Computed values

FrRaBiThO6 (F-43m, no. 216) by HSE06 hybrid DFT -> computed band gap 2.9 eV
BaSnF4 (P4/nmm) by r2SCAN meta-GGA -> highest vibration at Γ, without the longitudinal shift 457 cm⁻¹, strongest Raman line between 120 and 400 cm⁻¹ 140 cm⁻¹, scattering efficiency of the strongest Raman line between 120 and 400 cm⁻¹ 47.1 10⁻⁹ per cm and steradian, scattering efficiency of all the Raman lines between 120 and 400 cm⁻¹, longitudinal ones aside 81.4 10⁻⁹ per cm and steradian, share of the strongest Raman line between 120 and 400 cm⁻¹ in the spectrum's area 20 %; vs expt.: highest zone-centre phonon 467 cm⁻¹ (powder, Raman at ambient pressure)
NiMnO2 (R-3m, no. 166) by r2SCAN+rVV10 -> density 6.21 g/cm³, energy above competing phases 90 meV/atom, cohesive energy 5.07 eV/atom
cubic GaN, biaxial ε_∥ = +2.4%, (001) plane by GW (G0W0 from PBE) -> computed band gap 2.6 eV; vs expt.: unstrained GaN (F-43m): band gap 3.28 eV
PbCeV2O8 (I-4m2, no. 119) by r2SCAN meta-GGA -> volume 15 Å³/atom
Li2Mg3Te4 (P-43m) by r2SCAN meta-GGA -> electronic permittivity by r2SCAN 4.79
AlB2-type ZrB2, biaxially strained by +1% in the (10-10) plane, cell otherwise fixed by optB86b-vdW -> density of states within about 0.2 eV of the Fermi level 0.104 states/eV per atom, energy relative to the unstrained cell 3.756 meV/atom, mean in-plane stress, positive in tension 5.958 GPa
Si4CH3Cl (P3, no. 143) by a calculation of effective masses (r2SCAN on HSE06+D3's structure, without spin-orbit coupling) -> hole mass in the heaviest direction 31.04 mₑ, holes' distance to the next band at their edge 0.00 eV, electrons' least distance to the next band, among the states near their edge 0.74 eV, holes' least distance to the next band, among the states near their edge 0.00 eV